Computed values

crystal	space group	system	method	remark	highest zone-center phonon frequency [cm-1]	lab value
ordered Sn₀.₁₂₅Ge₀.₂₅Si₀.₆₂₅	No. 25	-	DFT-r2SCAN	without LO-TO splitting	468	-
PtMo₂S₆	No. 12	constrained to the Sn₂PtS₆ lattice	r2SCAN+rVV10	without LO-TO splitting	397	-
Ir3Si	I4/mcm	-	DFT-r2SCAN	without LO-TO splitting	433	-
CdHgSeTe	R3m	+1% biaxial strain in the (0001) plane	DFT-PBEsol	without LO-TO splitting	168	-
hexagonal La2O2S	P-3m1	+3% biaxial strain in the (0001) plane	DFT-r2SCAN	without LO-TO splitting	427	-
Nb2Pd	Fmmm	+0.5% biaxial strain in the (100) plane	PET-MAD-S 1.6 (machine-learned potential)	without LO-TO splitting	216	-
Ti₂B	No. 166	-	SOGGA	without LO-TO splitting	567	-
orthorhombic zinc silicon nitride	No. 33	(001) plane strained biaxially by +1%, remaining dimensions unchanged	DFT-r2SCAN	without LO-TO splitting	931	-
AgCaSeCl	No. 166	(0001) plane strained biaxially by +3%, remaining dimensions unchanged	rVV10	without LO-TO splitting	224	-
thorium titanate	No. 15	-	DFT-r2SCAN	without LO-TO splitting	733	ThTi2O6 (brannerite (monoclinic), C2/m): highest zone-centre phonon 765 cm⁻¹ (ceramic, Raman spectroscopy)
Ag₂KCsO₄	No. 5	(001) biaxial strain, ε = -2%	r2SCAN+D3(BJ)	without LO-TO splitting	599	-
ZrLi₂RbCsSe₄	No. 3	-	DFT-r2SCAN	without LO-TO splitting	403	-
SnGaAu	No. 216	-	SevenNet-l3i5 (machine-learned potential)	without LO-TO splitting	108	-
SnPAsO6	P312	-	MACE-MPA-0 (machine-learned potential)	without LO-TO splitting	724	-
layered LiCrO2	R-3m	+0.8% uniaxial strain along [0001]	rigid-ion Morse (force field)	not the ground state; without LO-TO splitting	775	unstrained LiCrO2 (R-3m): highest zone-centre phonon 589 cm⁻¹ (powder, Raman scattering at ambient conditions)
BiAgCa₂Te₄	No. 10	-	PET-MAD-S 1.6 (machine-learned potential)	without LO-TO splitting	185	-
Fe₃VZr₂	No. 166	external pressure of 8 GPa	DFT-PBEsol	without LO-TO splitting	356	-
Ga₃Ir₄Ge	No. 123	-	DFT-PBEsol	without LO-TO splitting	239	-
Ge3Si	P-3m1	-	DFT-r2SCAN	without LO-TO splitting	474	-
lithium metaborate	No. 9	-	DFT-PBEsol	without LO-TO splitting	1471	-
PtZnAs	No. 216	-	PET-OMat-S (machine-learned potential)	without LO-TO splitting	149	-
MnNiP₂O₇	No. 5	-	r2SCAN+U	without LO-TO splitting	1120	-
AgGe₂As₃	No. 9	-	DFT-r2SCAN	without LO-TO splitting	275	-
K2TiH6	P-62m	-	DFT-HSE06	without LO-TO splitting	1469	-